Task: estimate the DFT (PBEsol) result for orthorhombic Ti3Sn (P = 4 GPa).
Answer: volume 16.8 Å³/atom

Q: What does PET-OMAD-S (machine-learned potential) give for InGa3P3Sb (R3m)?
A: The volume is 23.4 Å³/atom.

Q: What does r2SCAN+rVV10 give for Zn7CoTe8 (F-43m)?
A: The volume is 27.9 Å³/atom.

Task: estimate the hybrid DFT (HSE06) result for Zr2NbVC2N2 (Pmm2) (superlattice with a 1 + 1 repeat).
Answer: volume 11.0 Å³/atom

Task: estimate the DFT (r2SCAN) result for Mg6Au5As (Immm).
Answer: volume 17.8 Å³/atom

Task: estimate the DFT (r2SCAN) result for GdMnCoCu3 (Amm2).
Answer: volume 15.0 Å³/atom

Q: What does DFT (r2SCAN) give for W3NiP4 (Pm)?
A: The volume is 14.1 Å³/atom.

Q: What does PET-OMat-S (machine-learned potential) give for NiIr2 (P-3m1)?
A: The volume is 13.5 Å³/atom.

Task: estimate the r2SCAN+rVV10 result for Zr2AlSb2 (P-4c2).
Answer: volume 24.9 Å³/atom

Q: What does r2SCAN+SOC give for CsZnGaF6 (P312)?
A: The volume is 17.5 Å³/atom.

Q: What does r2SCAN+rVV10 give for Sn4S2OSe3Te2 (Pm) (+0.8% biaxial strain parallel to (001))?
A: The volume is 25.7 Å³/atom.

Task: estimate the DFT (r2SCAN) result for AgHgInF6 (P42nm).
Answer: volume 16.1 Å³/atom

Task: estimate the DFT (r2SCAN) result for CuBiTe3 (Cmc21).
Answer: volume 32.4 Å³/atom

Task: estimate the DFT (r2SCAN) result for PdCuZnAl (F-43m).
Answer: volume 13.4 Å³/atom

Task: estimate the OFR2 result for Cd3ZnSeTe3 (Pmm2).
Answer: volume 31.0 Å³/atom

Q: What does DFT (r2SCAN) give for MnCoSn (Pmmn) (without spin polarization)?
A: The volume is 14.1 Å³/atom.

Task: estimate the PET-OMat-S (machine-learned potential) result for In2Al3P2Sb3 (R3m).
Answer: volume 28.5 Å³/atom

Q: What does r2SCAN+rVV10 give for Cd4AsPBr2 (I-42m)?
A: The volume is 29.5 Å³/atom.

Q: What does DFT (r2SCAN) give for Er2Co3Ga9 (Cmcm)?
A: The volume is 15.2 Å³/atom.

Q: What does DFT (r2SCAN) give for Zr2W3Si4 (P21/c)?
A: The volume is 15.6 Å³/atom.

Task: estimate the vdW-DF2 result for ZrSn5O3 (P31m).
Answer: volume 26.6 Å³/atom

Experiment gives LaNi2P2 (I4/mmm) at ambient pressure a volume of 15.47 Å³/atom (diffraction).
Task: estimate the PET-OMat-S (machine-learned potential) result for LaNi2P2 (I4/mmm) (at 7.5 GPa).
Answer: volume 14.6 Å³/atom

Q: What does r2SCAN+U give for YCu3O2(SeO3)2Cl (Pmmn)?
A: The volume is 13.9 Å³/atom.

Q: What does WC give for Cs2Al2As2S (C2/m) (at 2 GPa)?
A: The volume is 27.1 Å³/atom.

Experimentally, Fe3(PO4)2·8H2O (C2/m) has a volume of 8.38 Å³/atom (diffraction).
Task: estimate the r2SCAN+U+rVV10 result for Fe3(PO4)2·8H2O (C2/m).
Answer: volume 8.1 Å³/atom

Task: estimate the DFT (r2SCAN) result for Zn4MoN4 (P-43m).
Answer: volume 12.1 Å³/atom

Task: estimate the PET-MAD-S 1.6 (machine-learned potential) result for In2Al3As5 (Cm).
Answer: volume 25.0 Å³/atom

Q: What does DFT (r2SCAN) give for CaNbO2F (Ama2)?
A: The volume is 13.0 Å³/atom.

Task: estimate the r2SCAN+rVV10 result for ScSbN (C2/m).
Answer: volume 17.6 Å³/atom

Experimentally, unstrained Ag2SiO3 (P212121) has a volume of 13.35 Å³/atom (diffraction).
Q: What does DFT (r2SCAN) give for Ag2SiO3 (silver metasilicate) (P212121) (+1.5% biaxial strain parallel to (001))?
A: The volume is 13.5 Å³/atom.

When LaCd (Pm-3m) is measured, the volume is 29.89 Å³/atom (diffraction).
Task: estimate the DFT (r2SCAN) result for CsCl-type LaCd (Pm-3m).
Answer: volume 30.4 Å³/atom

In experiments on CaZnF4 (I41/a), the volume is 13.00 Å³/atom (diffraction).
Task: estimate the DFT (r2SCAN) result for CaZnF4 (Cmc21).
Answer: volume 12.8 Å³/atom